Simulation summary

We ran BLYP on Pt2AgZn (space group P4/mmm) and found that its V/N is 17 A^3/atom.
We ran DFT-PBEsol on NiGa (space group P2_13) and found that its V/N is 12 A^3/atom. As measured, NiGa (Pm-3m) has a volume of 12.02 Å³/atom (diffraction).
We ran DFT-PBEsol on Mg2Pt9Pd (space group P4/mmm) and found that its V/N is 15 A^3/atom.
When Ta2AlC MAX phase is calculated with DFT (LDA), the V/N is 14 A^3/atom.
We ran PET-OMat-S (machine-learned potential) on LiMnIrO6 (space group P-31m) and found that its V/N is 12 A^3/atom.
When Sc2GaAlN4 (space group P4/mmm) (-2.4% biaxial strain in the (001) plane) is calculated with DFT-r2SCAN, the V/N is 10 A^3/atom.
When Ba3Ag2Ga9 (space group Immm) is calculated with DFT-r2SCAN, the V/N is 23 A^3/atom.
We ran r2SCAN+rVV10 on TlAgHgS2 (space group C2/m) and found that its V/N is 25 A^3/atom.
When YNbO3 (space group P-1) is calculated with DFT-r2SCAN, the V/N is 13 A^3/atom.
We ran DFT-r2SCAN on WFe (space group Cmmm) and found that its V/N is 14 A^3/atom.
We ran DFT-r2SCAN on Sr2Au7In (space group P-4m2) and found that its V/N is 23 A^3/atom.
We ran rVV10 on SnH3BrClF (space group Pnma) and found that its V/N is 20 A^3/atom.
When MgIr2Sn2 (space group P-3m1) is calculated with DFT-r2SCAN, the V/N is 19 A^3/atom.
When Ni2Rh3O8 (space group C2/m) is calculated with r2SCAN+U, the V/N is 11 A^3/atom.
When VB4 (space group C2/m) is calculated with PET-MAD-S 1.6 (machine-learned potential), the V/N is 8 A^3/atom.
We ran r2SCAN+D3(BJ) on NbSnTe2SSe (space group Pm) and found that its V/N is 27 A^3/atom.